* SnSbSF3 [Pm]: r²SCAN with independent particles and HSE06's gap, at 589 nm refractive-index anisotropy Δn at 589 nm (when below the direct energy gap) 0.402, refractive index at 589 nm (for photon energies below the direct gap) 2.18
* AlN2Sc [No. 123], at a pressure of 6 GPa: DFT (LDA) average volume per atom 9.4 Å3/atom
* ZnTe [F-43m], at 1 GPa: GLLB-SC orientationally averaged effective hole mass (harmonic average) 0.215 m_e; vs lab value: ZnTe (zincblende, F-43m) at ambient pressure: hole mass = 0.65 m_e (300 K)
* Be3Co [No. 225]: DFT (r2SCAN) net spin moment 0.00 Bohr magnetons per atom
* LiBeF3 [P-421c]: HSE06, on the structure from r²SCAN+rVV10 ε∞ (HSE06) 1.58
* NiS3Ti [No. 148]: DFT (r2SCAN) average volume per atom 16.8 Å3/atom
* Ga2O7Sc2Zn [No. 160], (11-23) face: DFT (r2SCAN) surface energy σ 1.53 J m-2
* Cs2AgBiCl6 double perovskite [Fm-3m], at 2 GPa: SevenNet-l3i5 (machine-learned potential) average volume per atom 30.7 Å3/atom; vs lab value: Cs2AgBiCl6 (Fm-3m) at ambient pressure: volume = 31.43 Å³/atom (293 K, diffraction)
* ZB InP, (001) biaxial strain, ε = -0.75%: GFN1-xTB (tight binding) average volume per atom 26.5 Å3/atom; vs lab value: unstrained InP (F-43m): volume = 25.27 Å³/atom (diffraction)
* FeNiO4V [No. 74], transition: Curie: r²SCAN+U fit to orders TC^MFA (total-energy mapping) 563 K, Weiss temperature θ from a fit to spin-configuration energies -624 K, spin-wave bandwidth (total-energy mapping method) 123 meV, spin-wave stiffness constant from a fit to the energies of magnetic configurations 1586 meV Å²
* CuNaS [No. 194]: r²SCAN+rVV10 ρ 3.79 g/cc, E_compound − E_competing phases 16 meV atom⁻¹, energy of cohesion 3.57 eV/atom
* CsCl-type MnRh: r²SCAN+rVV10 ρ 9.60 g/cc, energy of cohesion 5.06 eV/atom, electronic density of states at the Fermi level N(EF) 0.74 per eV per atom
* GeN4SiSn [No. 24]: DFT (PBE) (remark: doubtful) orientationally averaged effective hole mass (harmonic average) 1.792 m_e
* TiBCl [P-3m1]: r²SCAN+rVV10, from the optical spectrum ωp,intra 2.85 eV
* BaSrTl6 [No. 123]: DFT (PBE) enthalpy of formation -0.25 eV/atom
* Hf9Re4Co [P63/mmc]: DFT (r2SCAN) ρ 15.01 g/cc, E_compound − E_competing phases -54 meV atom⁻¹, energy of cohesion 6.93 eV/atom, electronic density of states at the Fermi level N(EF) 0.64 per eV per atom
* C3Li2N6Th [No. 151]: hybrid DFT (HSE06) calculated Eg (direct) 4.98 eV
* B6NbTa2 [No. 191]: DFT (PBE) ρ 10.37 g/cc, E_compound − E_competing phases -2 meV atom⁻¹, energy of cohesion 7.43 eV/atom, electronic density of states at the Fermi level N(EF) 0.33 per eV per atom
* Ag3Ni [No. 187]: DFT (PBEsol) (remark: doubtful) maximum site-projected spin moment 0.101 μ_B
* AlN2Y [No. 156]: revTPSS electron band mass 0.24 m_e
* BaCa4S5 [No. 12], site: Ba: a calculation of Ce³⁺'s light (PBEsol ΔSCF and a learned potential's force constants) Ce³⁺ emission bandwidth at 300 K (each of the two bands) 204 meV
* Gd4AuO4N [P-3m1]: DFT (r2SCAN) net spin moment 0.00 Bohr magnetons per atom
* BaNaO6W2 [No. 123]: DFT (r2SCAN) ρ 8.31 g/cc, energy of cohesion 6.05 eV/atom, electronic density of states at the Fermi level N(EF) 0.153 per eV per atom
* ceria (CeO2) [No. 225], (001) biaxial strain, ε = +2%: DFT (PBEsol) lowest ω_opt(Γ) (< 0 if imaginary) 255.3 cm-1
* WS2, doped with 10^20.55 cm⁻³ Nb, grown at 1100 °C with anion share 0.85: VASP (PBEsol) log₁₀(p/cm⁻³) 20.55, dopant supersaturation -0.315 eV
* Eu2GaAl3 [R-3m]: DFT (r2SCAN) enthalpy of formation -0.47 eV/atom
* FeNbTe3 [No. 11], isolated sheet, 1-layer: PBE+D3(BJ) cleavage energy 0.55 J m-2
* LiO6Si2V [No. 15], element: Li: r²SCAN+U average binding energy of the Li atoms 3.42 eV/atom, average voltage for full Li extraction 3.42 V, Li-induced volumetric strain with respect to the empty framework 1.6 %, energy of the fully Li-extracted structure relative to competing phases 61 meV atom⁻¹, V_avg for complete Li removal 3.42 V
* B1 CaS, at a pressure of 2 GPa: DFT (LDA) εs 11.0; vs lab value: CaS (Fm-3m) at ambient pressure: static permittivity = 9.3
* U3P3S [Cc]: DFT (r2SCAN) ρ 9.56 g/cc, E_compound − E_competing phases 12 meV atom⁻¹, energy of cohesion 5.61 eV/atom, electronic density of states at the Fermi level N(EF) 0.36 per eV per atom
* HMoO5TlZn [No. 19]: DFT (r2SCAN) net spin moment 0.00 Bohr magnetons per atom
* Ir2Si2U [No. 129], spin-unpolarized: DFT (r2SCAN) enthalpy of formation -0.84 eV/atom